DFT results

## triclinic V2Zn2CuO8 (P-1, triclinic)
Boltzmann equation in the hybrid HSE06 results
fractional contribution of the wave-like channel to κph at T = 300 K (BTE, HSE06 force constants): 6.34 %
average phonon linewidth as a percentage of frequency at 300 K from a BTE calculation at the HSE06 level: 2.54 %

## zinc-blende CdS (F-43m)
Boltzmann equation in the hybrid HSE06 results
fractional contribution of the wave-like channel to κph at T = 300 K (BTE, HSE06 force constants): 1.00 %
ratio of κL along the most conductive direction to that along the least conductive at 300 K (Boltzmann transport, HSE06): 1.00
LTC in the most thermally resistive direction at 300 K from the phonon Boltzmann equation at the HSE06 level: 18.84 W/(m K)
mean relative phonon linewidth at 300 K (HSE06): 0.7 %
average lattice thermal conductivity at 300 K from the Boltzmann transport equation (HSE06): 18.84 W/(m K)
experiment: CdS (P63mc): thermal conductivity = 16 W/(m K) (300 K)

## cubic Zn4OTe3 (P-43m, cubic)
Boltzmann equation in the hybrid HSE06 results
fractional contribution of the wave-like channel to κph at T = 300 K (BTE, HSE06 force constants): 4.92 %
ratio of κL along the most conductive direction to that along the least conductive at 300 K (Boltzmann transport, HSE06): 1.00
LTC in the most thermally resistive direction at 300 K from the phonon Boltzmann equation at the HSE06 level: 3.03 W/(m K)
average phonon linewidth as a percentage of frequency at 300 K from a BTE calculation at the HSE06 level: 2.66 %
average lattice thermal conductivity at 300 K from the Boltzmann transport equation (HSE06): 3.03 W/(m K)
directionally averaged HSE06 κL at 300 K with 20 nm grains: 1.38 W/(m K)

## monoclinic V3Ca2O8 (C2/m, monoclinic)
Boltzmann equation in the hybrid HSE06 results
fractional contribution of the wave-like channel to κph at T = 300 K (BTE, HSE06 force constants): 12.45 %
mean relative phonon linewidth at 300 K (HSE06): 4.2 %

## triclinic Na4SnO4 (sodium orthostannate) (P-1, triclinic)
Boltzmann equation in the hybrid HSE06 results
fractional contribution of the wave-like channel to κph at T = 300 K (BTE, HSE06 force constants): 16.00 %
ratio of κL along the most conductive direction to that along the least conductive at 300 K (Boltzmann transport, HSE06): 1.09
lowest principal lattice thermal conductivity κ_lat at T = 300 K with the HSE06 hybrid functional: 2.80 W/(m K)
average phonon linewidth as a percentage of frequency at 300 K from a BTE calculation at the HSE06 level: 3.20 %
average lattice thermal conductivity at 300 K from the Boltzmann transport equation (HSE06): 2.87 W/(m K)

## cubic HfCa6O8 (Fm-3m, cubic)
Boltzmann equation in the hybrid HSE06 results
fractional contribution of the wave-like channel to κph at T = 300 K (BTE, HSE06 force constants): 5.41 %
ratio of κL along the most conductive direction to that along the least conductive at 300 K (Boltzmann transport, HSE06): 1.00
LTC in the most thermally resistive direction at 300 K from the phonon Boltzmann equation at the HSE06 level: 6.86 W/(m K)
mean relative phonon linewidth at 300 K (HSE06): 1.9 %
average lattice thermal conductivity at 300 K (HSE06): 6.86 W/(m K)

## tetragonal Sn2Ba3 (P4_32_12, tetragonal)
Boltzmann equation in the hybrid HSE06 results
fractional contribution of the wave-like channel to κph at T = 300 K (BTE, HSE06 force constants): 20.40 %
lattice thermal conductivity anisotropy κ_max/κ_min at 300 K (HSE06): 1.03
lowest principal lattice thermal conductivity κ_lat at T = 300 K with the HSE06 hybrid functional: 0.68 W/(m K)
mean relative phonon linewidth at 300 K (HSE06): 2.1 %
average lattice thermal conductivity at 300 K from the Boltzmann transport equation (HSE06): 0.70 W/(m K)